First-principles data

With PBEsol, we obtain for AlB₂N₂P [P3m1] (+1.5% biaxial strain parallel to (0001)) a lowest zone-center optical phonon frequency (negative if imaginary) of 157.5 1/cm.
Calculations on La3Si3Cl2 [C2/m] with r²SCAN+rVV10 yield a current spin polarization P (majority minus minority) of 0.0 %, a root mean square Fermi velocity of 3.34 10⁵ m/s, a minimum plasma energy ħω_p over all directions of 0.62 eV, a resistivity scaling figure of merit ρ_0 × λ of 51.2 10⁻¹⁶ Ω m², a product of bulk resistivity and mean free path along the most favourable axis of 22.8 10⁻¹⁶ Ω m² and a (ρλ)_max (worst axis) of 325.8 10⁻¹⁶ Ω m².
Calculations on Zn₃Ga₂ [R3̄m] with PBEsol (remark: without LO-TO splitting) yield a highest optical phonon frequency at Γ of 188 1/cm.
With r²SCAN+rVV10, we obtain for AcAuH₂ [Fm3̄m] a theoretical density of 10.97 g/cm^3, an energy relative to competing phases of 178 meV/atom, a cohesion energy of 3.61 eV per atom and a total DOS at the Fermi energy of 0.16 per eV per atom.
With r²SCAN+rVV10, we obtain for Ba2AcAu3Si3 [P63/mmc] a theoretical density of 8.29 g/cm^3, an energy relative to competing phases of 24 meV/atom, a cohesion energy of 4.54 eV per atom and a total DOS at the Fermi energy of 0.48 per eV per atom.
With r2SCAN, we obtain for LuBi₂O₄I [P4/mmm] an average volume per atom of 18.2 Å³ per atom. Experiment gives LuBi2O4I (P4/mmm) a volume of 17.89 Å³/atom (diffraction).
Calculations on HgTe2O5 [P21] with r2SCAN yield an average volume per atom of 16.5 Å³ per atom.
Calculations on KEuO₂ [I4̄2d] with PBE yield a theoretical density of 4.28 g/cm^3, an energy relative to competing phases of 167 meV/atom, a cohesion energy of 4.43 eV per atom and a total DOS at the Fermi energy of 1.75 per eV per atom. In the lab, KEuO2 (α-NaFeO2 type, R-3m) shows a density of 5.47 g/cm³ (powder, directly measured, not X-ray density).
Calculations on SrPb(CN₂)₂ [R3̄m] with r2SCAN yield an average volume per atom of 17.3 Å³ per atom.
Calculations on L12 hafnium trialuminide [Pm3̄m] with MACE-MPA-0 (machine-learned potential) yield an average volume per atom of 16.9 Å³ per atom.
With r²SCAN+rVV10, we obtain for cadmium silicon phosphide (CdSiP₂) [I4̄2d] a K_0 of 86 GPa. Experiment gives it a bulk modulus of 97 GPa (chalcopyrite).
With r2SCAN, we obtain for Sc₂InZrN₂ [P6₃/mmc] a current spin polarization P (majority minus minority) of 0.0 %, an intraband plasma frequency maximised over crystal directions of 4.40 eV, a resistivity scaling figure of merit ρ_0 × λ of 22.2 10⁻¹⁶ Ω m², a product of bulk resistivity and mean free path along the most favourable axis of 16.4 10⁻¹⁶ Ω m² and a root mean square Fermi velocity of 5.99 10⁵ m/s.
With PBEsol, we obtain for MgTiS₃ [R3̄] a m_e* of 1.03 mₑ.
Calculations on rock-salt potassium chloride with LDA yield a K_0 of 25 GPa. In the lab, it shows a bulk modulus of 17.5 GPa (295 K).
With the RPA on formation and cohesion (on PBEsol's orbitals), we obtain for L21 Cu₂TiIn a RPA cohesive energy of 3.47 eV per atom.
Calculations on NaAsTe₂ [R3̄m] with r²SCAN+rVV10 yield a theoretical density of 5.21 g/cm^3, an energy relative to competing phases of 40 meV/atom and a cohesion energy of 2.71 eV per atom.